Calculated properties

Hf4ZrC4 (space group I4/m) by r2SCAN meta-GGA => D_calc 11.21 g cm⁻³, energy above the convex hull of competing phases 28 meV atom⁻¹, cohesive energy Ec 7.83 eV atom⁻¹, N(EF) 0.21 per eV per atom
TlCu2BiCl6 (space group R-3), antimony at the bismuth position, substituted fraction x = 1/4 by DFT (PBEsol) => computed largest energy gap near the Fermi level 1.901 eV, computed HOMO-LUMO gap 1.901 eV
Zr2Si (space group I4/mcm), +0.8% equibiaxial strain in (001) by r2SCAN meta-GGA => average volume per atom 19.6 Å^3/atom [observed: unstrained Zr2Si (I4/mcm): volume = 19.39 Å³/atom (diffraction)]
RbTl2CaCl5 (space group Immm) by r2SCAN+rVV10 shifted to the HSE06 gap => static refractive index n(0) 1.79, electronic part of the relative permittivity (εel) 3.20, RI at 589 nm 1.83, static electronic birefringence 0.056, optical anisotropy Δn (589 nm) 0.062, Abbe number Vd 27
YCo2Ni (space group R-3m) by r2SCAN meta-GGA => shear elastic modulus 49.8 GPa, Young's modulus E 133 GPa, Poisson's ratio 0.33, D_calc 7.65 g cm⁻³, incompressibility K 130 GPa, universal anisotropy factor AU 0.40
Ru(CO)3(BF4)2·3H2O (space group R-3) by r2SCAN+rVV10 => hole effective mass along the c axis 19 m_0
Sr2CoOsO6 (space group I4/m), (100) surface, ending in half a plane of O over half a plane of O and Sr2CoOsO2 by r2SCAN meta-GGA => surface formation energy 1.09 J/m²
TiNb5Mn9Sn5 (space group I-4) by r2SCAN meta-GGA => average volume per atom 16.7 Å^3/atom
Y2NiB4O10 (space group P2_1/c), calculated at 300 K by r2SCAN+U => median mean free path of heat carriers 69 nm, median group velocity of heat-carrying phonons 4.5 km/s, median lifetime of heat-carrying phonons 16 ps
LaZnSi (space group I-4m2) by r2SCAN meta-GGA => first-neighbor distance r(Si–Si) 2.38 Å, first-neighbor distance r(Zn–Zn) 2.47 Å, La–Zn nearest-neighbor distance 3.23 Å, La–Si nearest-neighbor distance 3.26 Å
ThOTe (space group P4/nmm) by r2SCAN meta-GGA => E(VB) − E(VB−1) 0.00 eV
Sr5Bi2OTe (space group P4/mmm), at 4.5 GPa by rMS-RPBEl => computed bandgap energy 0.79 eV
Co2Ir3Pt2 (space group Cmmm) by r2SCAN meta-GGA => average volume per atom 13.9 Å^3/atom
C4H14O8P2Zn (space group C2/c) by r2SCAN+rVV10 => C11 82.2 GPa, C12 20.8 GPa, C13 10.0 GPa, C22 20.5 GPa, C23 15.3 GPa, C33 29.7 GPa
SnSi4 (space group I-4m2), arsenic at the silicon position (site 5 of 5), substituted fraction x = 1/40 by DFT-LDA => computed HOMO-LUMO gap 0.000 eV
CsIrCl6 (space group R-3m) by r2SCAN meta-GGA => Curie point temperature 165 K, MFA critical temperature Tc 215 K, Weiss temperature 215 K, energy span of the magnon dispersion 78 meV